Simulation summary

rhombohedral Ag6Zn3Al2 (R-3m) by r²SCAN => field gradient Vzz (Al) -0.56 ×10²¹ V/m², field gradient's asymmetry (Al) 0.00, quadrupole coupling size (Al) 1.99 MHz, highest NQR line (Al) 0.597 MHz
La2CoAgC (P4/mmm) by r²SCAN => interband ε2 (0.5 eV) 71, interband ε2 (0.75 eV) 27, interband ε2 (1 eV) 20, interband ε2 (1.25 eV) 23, interband ε2 (1.5 eV) 20, interband ε2 (2 eV) 17
MgZr2Co2 (P4/mbm) by r²SCAN => wavelength (dip in reflectance) 490 nm, reflectance (dip in reflectance) 51 %
rhombohedral Mg3Zr4N7 (R3) by r²SCAN => shear modulus 151 GPa, Young's modulus 365 GPa
rhombohedral Au2TeBr6 (R-3) by vdW-DF-cx => shear modulus (Hill average) 6.04 GPa, Young's modulus (Hill average) 16.89 GPa, elastic constant C11 40.98 GPa, elastic constant C12 33.64 GPa, elastic constant C13 18.91 GPa
monoclinic La2AgAu (P21/m) by r²SCAN => states at the Fermi level per eV per atom of its element (La 5d) 0.93, states at the Fermi level per eV per atom of its element (La 4f) 0.11, states at the Fermi level per eV per atom of its element (Ag 4d) 0.032, states at the Fermi level per eV per atom of its element (Au 5d) 0.052
C7H5NO5 (P-1), -1.6% biaxial strain in the (100) plane by r2SCAN+rVV10 => volume 9.3 Å³/atom; vs measured: unstrained C7H5NO5 (P-1): volume = 9.91 Å³/atom (120 K, diffraction)
triclinic SrCuAgGeS3Se (P1), at 4 GPa by HSE06 (remark: doubtful: this method may have relaxed the cell to another structure than the given one) => lowest optical phonon at the zone centre (negative if imaginary) 21.29 cm⁻¹
cubic MgNi3S4 (P-43m), shear strain of +3% between the [001] and [110] directions by r²SCAN => density of states within about 0.2 eV of the Fermi level 0.791 states/eV per atom, energy relative to the unstrained cell 1.145 meV/atom, shear stress 0.718 GPa
cubic CrMn2Ni (Fm-3m), +1.2% equibiaxial strain in (001) by MEAM (force field) => lowest optical phonon at the zone centre (negative if imaginary) 149.3 cm⁻¹
orthorhombic Ba6PSe4 (Cmcm) by r2SCAN+rVV10 => volume 37.3 Å³/atom
tetragonal CaYS2 (P4/mmm) by r²SCAN => mean Bader basin volume (Ca) 12.8 Å³, mean Bader basin volume (Y) 15.7 Å³, mean Bader basin volume (S) 29.3 Å³
C13H7Cl2FO2 (P21) by r2SCAN+rVV10 => nearest neighbours (C–H) 1.08 Å, nearest neighbours (C–O) 1.21 Å, nearest neighbours (C–F) 1.34 Å, nearest neighbours (C–C) 1.38 Å, nearest neighbours (C–Cl) 1.73 Å
amorphous Sb39Ge28Se33 by r2SCAN+rVV10 (remark: a learned potential made the glass) => density 5.426 g/cm³, Young's modulus 33.008 GPa, mean coordination 3.077, mean bond length 2.645 Å, formation energy -0.018 eV/atom
monoclinic MgCdTe2 (Cm) by r²SCAN => bulk modulus 39 GPa
triclinic Ni7PtSi8 (P-1) by r²SCAN => states at Fermi level with spin-orbit coupling 0.27 per eV per atom, cohesive energy with spin-orbit coupling 5.14 eV/atom
orthorhombic La2AgBiS5(101) surface (Pnma), terminated by 2 S over S, from the bulk band edges by HSE06 => surface electron affinity 4.34 eV
W3Se2S4 (P3m1), (0001) surface, ending in S over W, S, S, W, S and Se, from the bulk band edges by HSE06 => surface ionization energy 5.44 eV
tetragonal Pr5Rh4Sn10 (P4/mbm) by r²SCAN => field gradient Vzz (Rh) -3.19 ×10²¹ V/m², field gradient's asymmetry (Rh) 0.80
K-phase YSiO2N (C2/c), S(N), 8f site at (0.1, 0.34, 0.12) by r2SCAN with HSE06 band edges (remark: further charges may be stable; By its imaginary polar vibration the perfect crystal would distort at 0 K, and these numbers are for the undistorted form) => transition level above valence band (+1/-1) 4.15 eV, transition level below conduction band (+1/-1) 1.62 eV, transition level above valence band (-1/-3) 4.92 eV, transition level below conduction band (-1/-3) 0.85 eV
rhombohedral CdPtF6 (R-3) by r²SCAN => field gradient Vzz (Cd) -1.62 ×10²¹ V/m², field gradient's asymmetry (Cd) 0.00, field gradient Vzz (F) 21.9 ×10²¹ V/m², field gradient's asymmetry (F) 0.20
Pd3ZnAl2 (P4/mmm) by r²SCAN => resistivity times mean free path along worst axis 9.24 ×10⁻¹⁶ Ω m²
tetragonal HfZr2Pt4Sb4 (I-42m), for T = 300 K by r²SCAN => frequency below which heat is carried (50%) 41 cm-1, frequency below which heat is carried (90%) 94 cm-1
rocksalt TiC (Fm-3m), +1.5% strain along the [001] axis, no transverse cell relaxation by r²SCAN => lowest optical phonon at the zone centre (negative if imaginary) 471.3 cm⁻¹, resistivity from phonons at 300 K (in the basal plane) 12.47 μΩ cm, resistivity from phonons at 300 K (along c) 13.42 μΩ cm, electron-phonon coupling constant λ 0.216, electrons' mean free path at 300 K 21.09 nm; vs measured: unstrained TiC (Fm-3m): resistivity = 68.2 μΩ cm (298 K, 100% dense), resistivity = 58.8 μΩ cm (298 K)